Simulation summary

r2SCAN meta-GGA predicts that Pt7Co5 (Cm, no. 8) has a formation energy of -0.10 eV/atom.
r2SCAN+rVV10 predicts that Ba2CaSe3 (P-3m1) has a formation energy of -2.34 eV/atom.
r2SCAN+D4 predicts that LaBiO2Se (P21/m) has a formation energy of -2.23 eV/atom.
r2SCAN meta-GGA predicts that LaCaSr2 (P4mm, no. 99) has a formation energy of 0.07 eV/atom.
r2SCAN+rVV10 gives InKP2 (P21, no. 4) a formation energy of -0.46 eV/atom.
r2SCAN meta-GGA predicts that GaIn5Mg6 (Cmmm, no. 65) has a formation energy of -0.13 eV/atom.
Measurements on SnTiNi2 (Fm-3m) find a formation enthalpy of -187 kJ/mol (298 K, direct reaction calorimetry). HSE06+D3 gives L21 SnTiNi2 a formation energy of -0.62 eV/atom.
vdW-DF-cx predicts that CdZnMgSe2Te (P1, no. 1) (remark: doubtful: it includes the strain energy of another functional's geometry) has a formation energy of -0.70 eV/atom.
GGA-PBEsol predicts that Y3LaSi4 (Amm2, no. 38) has a formation energy of -0.84 eV/atom.
r2SCAN+rVV10 gives Hg2SnCl6 (C2/c) a formation energy of -0.93 eV/atom.
r2SCAN meta-GGA gives Pt5Au (Cmmm) a formation energy of 0.04 eV/atom.
HSE06 hybrid DFT gives RuW2TiN4 (P-3m1, no. 164) a formation energy of -0.42 eV/atom.
r2SCAN meta-GGA predicts that SnTaSe2 (C2) has a formation energy of -0.61 eV/atom.
GGA-PBEsol gives orthorhombic TaBiO4 a formation energy of -2.28 eV/atom.
r2SCAN+rVV10 gives HgCu2SiTe2Se2 (Fmm2, no. 42) a formation energy of -0.22 eV/atom.
r2SCAN meta-GGA gives AlPd3Ca3 (Cmcm, no. 63) a formation energy of -0.74 eV/atom.
r2SCAN meta-GGA predicts that LiN3·H2O (P63/mcm, no. 193) has a formation energy of -0.54 eV/atom.
HSE06 hybrid DFT predicts that FeNi2Nb (P4/mmm, no. 123) (remark: doubtful: it includes the strain energy of another functional's geometry) has a formation energy of 0.03 eV/atom.
PET-MAD-S 1.6 (machine-learned potential) predicts that HgFr4P2 (R-3m, no. 166) has a formation energy of -0.39 eV/atom.
GGA-PBEsol gives Ag2Pt5Pd (P2/m, no. 10) a formation energy of -0.02 eV/atom.
r2SCAN meta-GGA predicts that Rh3LaP2 (C2/m, no. 12) has a formation energy of -1.13 eV/atom.
r2SCAN meta-GGA predicts that Sc2MnFeRu2 (Ama2) has a formation energy of -0.34 eV/atom.
r2SCAN meta-GGA gives NiFeHf2 (P4/mmm, no. 123) a formation energy of -0.28 eV/atom.
GGA-PBEsol predicts that CsZn4SbTe3O16 (P-1) has a formation energy of -1.28 eV/atom.